Americium
First ionization energy: 5.97 eV

Gold
First ionization energy: 9.23 eV

Copper
First ionization energy: 7.73 eV

Indium
First ionization energy: 5.79 eV